DFT results

| Formula | Space group | System | Functional | Remark | Energy of the first 4f→5d absorption band of Ce³⁺ [eV] | Emission energy Eem of the 5d → 4f transition of Ce³⁺ [eV] |
|---|---|---|---|---|---|---|
| La2O6SnSr | R-3, rhombohedral | - | r2SCAN+U ΔSCF, scaled to measurement | in a strongly distorted host | 3.16 | 2.10 |
| LaYB2O6 | P-1 | site: La1 | PBEsol ΔSCF, scaled to measurement | - | 3.41 | 3.26 |